{"formula": "LuPS4", "sg": "P-1", "xc": "r²SCAN+rVV10", "field gradient Vzz (Lu) [×10²¹ V/m²]": -7.69, "field gradient's asymmetry (Lu)": 1, "quadrupole coupling size (Lu) [MHz]": 649, "highest NQR line (Lu) [MHz]": 124, "field gradient Vzz (P) [×10²¹ V/m²]": -1.93, "field gradient's asymmetry (P)": 0.21}
{"formula": "Mo2CrSi", "sg": "Ama2", "xc": "r2SCAN", "resistivity times mean free path along worst axis [×10⁻¹⁶ Ω m²]": 11.5}
{"formula": "full-Heusler YPd2Bi", "xc": "r2SCAN", "electrons per atom (filled shells, Bi 6p)": 3.5, "band centre from the Fermi level (filled shells, Bi 6p) [eV]": -3.62}
{"formula": "tetragonal Ho-Cu-In compound Ho2Cu2In", "sg": "P4/mbm, no. 127", "xc": "r2SCAN", "mean on site force constant (Ho) [N/m]": 92, "mean on site force constant (Cu) [N/m]": 71, "mean on site force constant (In) [N/m]": 65}
{"formula": "monoclinic Pt8Al2Si (platinum aluminum silicide)", "sg": "C2/m, no. 12", "xc": "r2SCAN", "elastic constant (C44) [GPa]": 75.8, "elastic constant (C55) [GPa]": 47.4, "elastic constant (C66) [GPa]": 85.9, "elastic constant (C15) [GPa]": 7.2, "elastic constant (C25) [GPa]": 26.0, "elastic constant (C35) [GPa]": -10.4}
{"formula": "tetragonal Mn-Ni-Cu compound MnNi14Cu", "sg": "P4/mmm, no. 123", "xc": "r2SCAN", "field gradient Vzz (Mn) [×10²¹ V/m²]": -0.29, "field gradient's asymmetry (Mn)": 0.00, "quadrupole coupling size (Mn) [MHz]": 2.30, "highest NQR line (Mn) [MHz]": 0.689, "field gradient Vzz (Cu) [×10²¹ V/m²]": 0.52, "field gradient's asymmetry (Cu)": 0.00}
{"formula": "monoclinic Ba2Rh2Sb (barium rhodium antimonide)", "sg": "C2/c, no. 15", "xc": "r²SCAN+rVV10", "elastic constant (C46) [GPa]": 3.9}
{"formula": "tetragonal Ba4SrAu2O8 (barium strontium gold oxide)", "sg": "I4/mmm, no. 139", "xc": "r2SCAN", "hole mass (in the ab plane) [m_e]": 2.5, "hole mass (along c) [m_e]": 1.6}
{"formula": "Nb2TiMoC4", "sg": "I-4m2", "case": "(100) surface, 4.4 Å film", "xc": "PET-MAD-S 1.6 (machine-learned potential)", "surface energy [J/m2]": 1.59}
{"formula": "tetragonal BaSrFe2O6 (barium strontium iron oxide)", "sg": "P4/mmm, no. 123", "xc": "HSE06", "theoretical gap of one spin [eV]": 1.89}
{"formula": "tetragonal Ti-Pt-Zn compound TiPt5Zn4", "sg": "P4/mmm, no. 123", "xc": "r2SCAN", "resistivity times mean free path along worst axis [×10⁻¹⁶ Ω m²]": 16.7}
{"formula": "cubic V-Fe-Co-Sn compound VFeCoSn", "sg": "F-43m, no. 216", "xc": "r2SCAN", "magnetisation [T]": 0.46, "spin polarisation at Fermi level [%]": 1}
{"formula": "hexagonal Hf10Ga3Sb3 (hafnium gallium antimonide)", "sg": "P-62m, no. 189", "xc": "r2SCAN", "field gradient Vzz (Ga) [×10²¹ V/m²]": 6.07, "field gradient's asymmetry (Ga)": 0.69, "quadrupole coupling size (Ga) [MHz]": 25.1, "highest NQR line (Ga) [MHz]": 13.5, "field gradient Vzz (Sb) [×10²¹ V/m²]": -9.77, "field gradient's asymmetry (Sb)": 0.95}
{"formula": "orthorhombic LaTiO3", "xc": "PBEsol+DMFT", "largest lasting moment of a d shell in the paramagnet [μB]": 0.456, "largest instantaneous moment of a d shell [μB]": 1.350, "mass enhancement of the quasiparticles": 1.878}
{"formula": "rhombohedral Pb2CGe", "sg": "R3m, no. 160", "xc": "r2SCAN", "density of states within about 0.2 eV of the Fermi level [states/eV per atom]": 0.225, "mean Fermi velocity [10⁵ m/s]": 5.654}
{"formula": "cubic K2LiYH6 (potassium lithium yttrium hydride)", "sg": "Fm-3m, no. 225", "xc": "an estimate of Ce³⁺'s light (r²SCAN+U ΔSCF and a learned potential's force constants, scaled to measurement)", "estimated energy of Ce³⁺'s 5d-4f emission [eV]": 1.82}
{"formula": "trigonal K3PrSb2O6", "sg": "P-3m1, no. 164", "xc": "r²SCAN shifted to the HSE06 gap", "refractive index at 589 nm (across c)": 1.94, "refractive index at 589 nm (along c)": 1.85}
{"formula": "cubic V3PdN (vanadium palladium nitride)", "sg": "Pm-3m, no. 221", "xc": "r2SCAN", "shear modulus [GPa]": 127, "Young's modulus [GPa]": 317, "Poisson ratio": 0.25, "density [g/cm³]": 7.39, "hydrostatic bulk modulus [GPa]": 207, "universal anisotropy index": 0.10}
{"formula": "corundum Al2O3", "case": "indium diffusing interstitially, singly positive", "xc": "RPA+ on HSE06's orbitals", "remark": "this method missed its lab check", "migration barrier (along [0 0 1]) [eV]": 1.65}
{"formula": "ScMn4Al8", "sg": "I4/mmm", "xc": "r2SCAN", "mean Bader charge (Sc) [e]": 1.52, "mean Bader charge (Mn) [e]": -1.46, "mean Bader charge (Al) [e]": 0.54}
{"formula": "rhombohedral CrBr3 (chromium bromide)", "sg": "R-3, no. 148", "xc": "revTPSS", "remark": "it relaxed far from the starting structure", "net magnetic moment [μB/atom]": 0.75, "lab value": "saturation moment per atom = 0.7125 μB (single crystal, 2 K, magnetometry)"}
{"formula": "Pb (001)–B-ended rhenium diboride-structured ReB2 (0001) interface", "xc": "r²SCAN+rVV10", "work of separation [J/m²]": 0.90, "work of adhesion (at most twice the metal's surface energy) [J/m²]": 0.90, "contact angle [degrees]": 21, "spacing [Å]": 2.57}
{"formula": "orthorhombic Sc2GaP (scandium gallium phosphide)", "sg": "Cmcm, no. 63", "xc": "r2SCAN", "shear modulus [GPa]": 51.7, "Young's modulus [GPa]": 130, "Poisson ratio": 0.26, "density [g/cm³]": 4.07, "hydrostatic bulk modulus [GPa]": 88.1, "universal anisotropy index": 0.93}
{"formula": "orthorhombic LiSrSb (lithium strontium antimonide)", "sg": "Pnma, no. 62", "xc": "HSE06", "theoretical band gap [eV]": 1.18}